Computed values

We ran GGA-PBEsol on Ta$_2$Ge (space group I4/mcm, tetragonal) and found that its lowest q = 0 optical phonon frequency ν$_{opt}$ (minus sign if imaginary) is 76.50 cm^-1, its isotropically averaged linear thermal expansion coefficient (TEC) at 300 K is 6.636 ppm/°C, its Gruneisen gamma at 300 K is 1.780, its heat capacity at constant pressure (300 K) is 72.60 J/(mol K) and its 298.15 K entropy is 103.89 J/(mol K). When Sc5YN6 (space group P2/m) is calculated with r²SCAN, the lowest q = 0 optical phonon frequency ν$_{opt}$ (minus sign if imaginary) is 160.6 cm^-1, the isotropically averaged linear thermal expansion coefficient (TEC) at 300 K is 7.956 ppm/°C, the Gruneisen gamma at 300 K is 1.812, the heat capacity at constant pressure (300 K) is 234.0 J/(mol K) and the 298.15 K entropy is 197.6 J/(mol K). We ran GGA-PBEsol on Al4PAs2Sb (space group I-4) and found that its lowest q = 0 optical phonon frequency ν$_{opt}$ (minus sign if imaginary) is 87.47 cm^-1, its isotropically averaged linear thermal expansion coefficient (TEC) at 300 K is 3.349 ppm/°C, its Gruneisen gamma at 300 K is 0.456, its heat capacity at constant pressure (300 K) is 176.00 J/(mol K) and its 298.15 K entropy is 220.00 J/(mol K). We ran PET-OMAD-S (machine-learned potential) on indium gallium aluminum antimonide (InGaAl₂Sb₄) (space group Amm2) and found that its lowest q = 0 optical phonon frequency ν$_{opt}$ (minus sign if imaginary) is 37.00 cm^-1, its isotropically averaged linear thermal expansion coefficient (TEC) at 300 K is 7.455 ppm/°C, its Gruneisen gamma at 300 K is 0.836, its heat capacity at constant pressure (300 K) is 188.40 J/(mol K) and its 298.15 K entropy is 297.28 J/(mol K). When MgHgSi$_2$P$_4$ (space group I$\bar{4}$, tetragonal) is calculated with GGA-PBEsol, the lowest q = 0 optical phonon frequency ν$_{opt}$ (minus sign if imaginary) is 63.82 cm^-1, the isotropically averaged linear thermal expansion coefficient (TEC) at 300 K is 3.869 ppm/°C, the Gruneisen gamma at 300 K is 0.556, the heat capacity at constant pressure (300 K) is 169.28 J/(mol K) and the 298.15 K entropy is 207.12 J/(mol K). When LuAlO$_3$ (space group P2$_1$/m, monoclinic) is calculated with GGA-PBEsol, the lowest q = 0 optical phonon frequency ν$_{opt}$ (minus sign if imaginary) is 79.11 cm^-1, the isotropically averaged linear thermal expansion coefficient (TEC) at 300 K is 4.075 ppm/°C, the Gruneisen gamma at 300 K is 0.782, the heat capacity at constant pressure (300 K) is 91.40 J/(mol K) and the 298.15 K entropy is 88.45 J/(mol K). We ran r²SCAN on ZrHfN$_2$ (space group Pmmn, orthorhombic) and found that its lowest q = 0 optical phonon frequency ν$_{opt}$ (minus sign if imaginary) is 115.6 cm^-1, its isotropically averaged linear thermal expansion coefficient (TEC) at 300 K is 6.507 ppm/°C, its Gruneisen gamma at 300 K is 1.899, its heat capacity at constant pressure (300 K) is 80.88 J/(mol K) and its 298.15 K entropy is 84.72 J/(mol K). When CaWO$_4$ (space group I4$_1$/a, tetragonal) is calculated with PET-OMAD-S (machine-learned potential), the lowest q = 0 optical phonon frequency ν$_{opt}$ (minus sign if imaginary) is 70.75 cm^-1, the isotropically averaged linear thermal expansion coefficient (TEC) at 300 K is 9.964 ppm/°C, the Gruneisen gamma at 300 K is 0.985, the heat capacity at constant pressure (300 K) is 114.96 J/(mol K) and the 298.15 K entropy is 131.52 J/(mol K). In the lab, CaWO4 (I41/a) shows a linear thermal expansion coefficient of 14.1 10⁻⁶/K (scheelite, polycrystal, 298 to 1123 K, dilatometry), a Grüneisen parameter of 1.177 (tetragonal, 293 K, Hill average of single-crystal elastic constants), a heat capacity of 114.1 J/(mol K) (single crystal, 298.15 K, adiabatic calorimetry) and a standard entropy of 126 J/(mol K) (tetragonal). We ran GGA-PBEsol on KTe (space group Pbam, orthorhombic) and found that its lowest q = 0 optical phonon frequency ν$_{opt}$ (minus sign if imaginary) is 16.42 cm^-1, its isotropically averaged linear thermal expansion coefficient (TEC) at 300 K is 37.95 ppm/°C, its Gruneisen gamma at 300 K is 1.659, its heat capacity at constant pressure (300 K) is 3.115 k_B per atom and its 298.15 K entropy is 5.864 k_B per atom. We ran r²SCAN on HfRuRhAl (space group F$\bar{4}$3m, cubic) and found that its lowest q = 0 optical phonon frequency ν$_{opt}$ (minus sign if imaginary) is 185.7 cm^-1, its isotropically averaged linear thermal expansion coefficient (TEC) at 300 K is 6.701 ppm/°C, its Gruneisen gamma at 300 K is 1.721, its heat capacity at constant pressure (300 K) is 92.96 J/(mol K) and its 298.15 K entropy is 113.80 J/(mol K). When defect chalcopyrite CdAl$_2$Te$_4$ (space group I$\bar{4}$, tetragonal) is calculated with GGA-PBEsol, the lowest q = 0 optical phonon frequency ν$_{opt}$ (minus sign if imaginary) is 50.26 cm^-1, the isotropically averaged linear thermal expansion coefficient (TEC) at 300 K is 8.330 ppm/°C, the Gruneisen gamma at 300 K is 0.611, the heat capacity at constant pressure (300 K) is 165.27 J/(mol K) and the 298.15 K entropy is 284.90 J/(mol K). When LaTeF (space group P4/nmm, tetragonal) is calculated with GGA-PBEsol, the lowest q = 0 optical phonon frequency ν$_{opt}$ (minus sign if imaginary) is 72.60 cm^-1, the isotropically averaged linear thermal expansion coefficient (TEC) at 300 K is 15.82 ppm/°C, the basal-plane linear expansion coefficient α$_⊥$ at 300 K is 16.93 ppm/°C, the CTE ∥ c at 300 K is 13.61 ppm/°C, the Gruneisen gamma at 300 K is 2.055 and the heat capacity at constant pressure (300 K) is 73.56 J/(mol K). When lautite (CuAsS) is calculated with GGA-PBEsol, the lowest q = 0 optical phonon frequency ν$_{opt}$ (minus sign if imaginary) is 41.64 cm^-1, the isotropically averaged linear thermal expansion coefficient (TEC) at 300 K is 8.106 ppm/°C, the Gruneisen gamma at 300 K is 0.956, the heat capacity at constant pressure (300 K) is 69.36 J/(mol K) and the 298.15 K entropy is 97.59 J/(mol K). Experimentally, it has a standard entropy of 109 J/(mol K) (298 K, EMF with Cu+ solid electrolyte). We ran r²SCAN on Ga$_3$P$_2$As (space group Imm2, orthorhombic) and found that its lowest q = 0 optical phonon frequency ν$_{opt}$ (minus sign if imaginary) is 92.92 cm^-1, its isotropically averaged linear thermal expansion coefficient (TEC) at 300 K is 5.440 ppm/°C, its Gruneisen gamma at 300 K is 0.773, its heat capacity at constant pressure (300 K) is 133.74 J/(mol K) and its 298.15 K entropy is 165.78 J/(mol K). We ran r²SCAN on BeCd$_3$Te$_4$ (space group I$\bar{4}$2m, tetragonal) and found that its lowest q = 0 optical phonon frequency ν$_{opt}$ (minus sign if imaginary) is 41.82 cm^-1, its isotropically averaged linear thermal expansion coefficient (TEC) at 300 K is 7.100 ppm/°C, its Gruneisen gamma at 300 K is 0.768, its heat capacity at constant pressure (300 K) is 189.76 J/(mol K) and its 298.15 K entropy is 338.64 J/(mol K). We ran PET-OMAD-S (machine-learned potential) on MoIr2Al (space group P4/mmm) and found that its lowest q = 0 optical phonon frequency ν$_{opt}$ (minus sign if imaginary) is 110.1 cm^-1, its isotropically averaged linear thermal expansion coefficient (TEC) at 300 K is 7.696 ppm/°C, its Gruneisen gamma at 300 K is 2.275, its heat capacity at constant pressure (300 K) is 93.20 J/(mol K) and its 298.15 K entropy is 121.40 J/(mol K). We ran r²SCAN on AgAl$_3$As$_2$Se$_2$ (space group P$\bar{4}$m2, tetragonal) and found that its lowest q = 0 optical phonon frequency ν$_{opt}$ (minus sign if imaginary) is 37.48 cm^-1, its isotropically averaged linear thermal expansion coefficient (TEC) at 300 K is 5.343 ppm/°C, its Gruneisen gamma at 300 K is 0.679, its heat capacity at constant pressure (300 K) is 181.04 J/(mol K) and its 298.15 K entropy is 257.28 J/(mol K). When ScAsSe$_3$ (space group P2$_1$/m, monoclinic) is calculated with GGA-PBEsol, the lowest q = 0 optical phonon frequency ν$_{opt}$ (minus sign if imaginary) is 52.42 cm^-1, the isotropically averaged linear thermal expansion coefficient (TEC) at 300 K is 13.70 ppm/°C, the Gruneisen gamma at 300 K is 0.909, the heat capacity at constant pressure (300 K) is 120.55 J/(mol K) and the 298.15 K entropy is 189.85 J/(mol K). We ran PET-OMAD-S (machine-learned potential) on Ga$_5$P$_4$As (space group I$\bar{4}$m2, tetragonal) and found that its lowest q = 0 optical phonon frequency ν$_{opt}$ (minus sign if imaginary) is 65.88 cm^-1, its isotropically averaged linear thermal expansion coefficient (TEC) at 300 K is 4.420 ppm/°C, its Gruneisen gamma at 300 K is 0.557, its heat capacity at constant pressure (300 K) is 222.9 J/(mol K) and its 298.15 K entropy is 291.1 J/(mol K). When Rb2NaRhF6 (space group Fm-3m) is calculated with GGA-PBEsol, the lowest q = 0 optical phonon frequency ν$_{opt}$ (minus sign if imaginary) is 67.38 cm^-1, the isotropically averaged linear thermal expansion coefficient (TEC) at 300 K is 26.57 ppm/°C, the Gruneisen gamma at 300 K is 1.527, the heat capacity at constant pressure (300 K) is 227.5 J/(mol K) and the 298.15 K entropy is 307.1 J/(mol K). We ran GGA-PBEsol on hcp Cu (space group P63/mmc) and found that its lowest q = 0 optical phonon frequency ν$_{opt}$ (minus sign if imaginary) is 111.8 cm^-1, its isotropically averaged linear thermal expansion coefficient (TEC) at 300 K is 14.33 ppm/°C, its basal-plane linear expansion coefficient α$_⊥$ at 300 K is 14.25 ppm/°C, its CTE ∥ c at 300 K is 14.48 ppm/°C, its Gruneisen gamma at 300 K is 2.040 and its heat capacity at constant pressure (300 K) is 24.31 J/(mol K). In experiments on Cu (Fm-3m), the linear thermal expansion coefficient is 17 10⁻⁶/K (annealed), the linear thermal expansion coefficient is 16.5 10⁻⁶/K (298 K, CRC Handbook value) and the heat capacity is 24.5 J/(mol K) (300 K). In experiments on Cu (cubic, Fm-3m), the linear thermal expansion coefficient is 17 10⁻⁶/K (298 K). In experiments on Cu (fcc, Fm-3m), the Grüneisen parameter is 1.96 (298 K, from expansion, compressibility and heat capacity). When Nb$_3$Rh (space group Pm$\bar{3}$n, cubic) is calculated with PET-OMAD-S (machine-learned potential), the lowest q = 0 optical phonon frequency ν$_{opt}$ (minus sign if imaginary) is 107.7 cm^-1, the isotropically averaged linear thermal expansion coefficient (TEC) at 300 K is 7.416 ppm/°C, the Gruneisen gamma at 300 K is 1.703, the heat capacity at constant pressure (300 K) is 97.04 J/(mol K) and the 298.15 K entropy is 145.52 J/(mol K). We ran r²SCAN on SrLuAgSe$_3$ (space group Cmcm, orthorhombic) and found that its lowest q = 0 optical phonon frequency ν$_{opt}$ (minus sign if imaginary) is 37.06 cm^-1, its isotropically averaged linear thermal expansion coefficient (TEC) at 300 K is 18.00 ppm/°C, its Gruneisen gamma at 300 K is 1.704, its heat capacity at constant pressure (300 K) is 149.40 J/(mol K) and its 298.15 K entropy is 259.38 J/(mol K). When SnSi$_3$ (space group Cmcm, orthorhombic) is calculated with GGA-PBEsol, the lowest q = 0 optical phonon frequency ν$_{opt}$ (minus sign if imaginary) is 51.58 cm^-1, the isotropically averaged linear thermal expansion coefficient (TEC) at 300 K is 3.258 ppm/°C, the Gruneisen gamma at 300 K is 0.486, the heat capacity at constant pressure (300 K) is 85.12 J/(mol K) and the 298.15 K entropy is 102.20 J/(mol K). When CaSnTi$_2$O$_6$ (space group Amm2, orthorhombic) is calculated with PET-OMAD-S (machine-learned potential), the lowest q = 0 optical phonon frequency ν$_{opt}$ (minus sign if imaginary) is 104.5 cm^-1, the isotropically averaged linear thermal expansion coefficient (TEC) at 300 K is 8.587 ppm/°C, the Gruneisen gamma at 300 K is 0.746, the heat capacity at constant pressure (300 K) is 198.1 J/(mol K) and the 298.15 K entropy is 205.1 J/(mol K). We ran GGA-PBEsol on CdAs2 (space group I4122) and found that its lowest q = 0 optical phonon frequency ν$_{opt}$ (minus sign if imaginary) is 49.95 cm^-1, its isotropically averaged linear thermal expansion coefficient (TEC) at 300 K is 7.312 ppm/°C, its Gruneisen gamma at 300 K is 0.599, its heat capacity at constant pressure (300 K) is 71.70 J/(mol K) and its 298.15 K entropy is 120.30 J/(mol K). When SrMg$_2$O$_3$ (space group Immm, orthorhombic) is calculated with GGA-PBEsol, the lowest q = 0 optical phonon frequency ν$_{opt}$ (minus sign if imaginary) is 107.5 cm^-1, the isotropically averaged linear thermal expansion coefficient (TEC) at 300 K is 12.12 ppm/°C, the Gruneisen gamma at 300 K is 1.606, the heat capacity at constant pressure (300 K) is 120.42 J/(mol K) and the 298.15 K entropy is 114.90 J/(mol K). When VZn$_3$ (space group Pm$\bar{3}$m, cubic) is calculated with GGA-PBEsol, the lowest q = 0 optical phonon frequency ν$_{opt}$ (minus sign if imaginary) is 160.4 cm^-1, the isotropically averaged linear thermal expansion coefficient (TEC) at 300 K is 12.16 ppm/°C, the Gruneisen gamma at 300 K is 1.699, the heat capacity at constant pressure (300 K) is 96.24 J/(mol K) and the 298.15 K entropy is 121.96 J/(mol K). We ran PET-OMAD-S (machine-learned potential) on TaCu2Al (space group P4/mmm) and found that its lowest q = 0 optical phonon frequency ν$_{opt}$ (minus sign if imaginary) is 123.8 cm^-1, its isotropically averaged linear thermal expansion coefficient (TEC) at 300 K is 12.55 ppm/°C, its Gruneisen gamma at 300 K is 1.975, its heat capacity at constant pressure (300 K) is 95.36 J/(mol K) and its 298.15 K entropy is 131.68 J/(mol K). We ran PET-OMAD-S (machine-learned potential) on Cu$_3$Al (space group P6$_3$/mmc, hexagonal) and found that its lowest q = 0 optical phonon frequency ν$_{opt}$ (minus sign if imaginary) is 110.5 cm^-1, its isotropically averaged linear thermal expansion coefficient (TEC) at 300 K is 19.77 ppm/°C, its basal-plane linear expansion coefficient α$_⊥$ at 300 K is 21.57 ppm/°C, its CTE ∥ c at 300 K is 16.19 ppm/°C, its Gruneisen gamma at 300 K is 2.428 and its heat capacity at constant pressure (300 K) is 97.08 J/(mol K). When Cu3Al (phase not stated) is measured, the heat capacity is 97.24 J/(mol K) (290 to 373 K, mean over 17-100 C). When CSi$_5$ (space group Imm2, orthorhombic) is calculated with r²SCAN, the lowest q = 0 optical phonon frequency ν$_{opt}$ (minus sign if imaginary) is 139.4 cm^-1, the isotropically averaged linear thermal expansion coefficient (TEC) at 300 K is 2.772 ppm/°C, the Gruneisen gamma at 300 K is 0.528, the heat capacity at constant pressure (300 K) is 110.16 J/(mol K) and the 298.15 K entropy is 96.18 J/(mol K). When HgP$_2$ (space group Pna2$_1$, orthorhombic) is calculated with r²SCAN, the lowest q = 0 optical phonon frequency ν$_{opt}$ (minus sign if imaginary) is 41.63 cm^-1, the isotropically averaged linear thermal expansion coefficient (TEC) at 300 K is 10.13 ppm/°C, the Gruneisen gamma at 300 K is 1.199, the heat capacity at constant pressure (300 K) is 66.75 J/(mol K) and the 298.15 K entropy is 99.00 J/(mol K).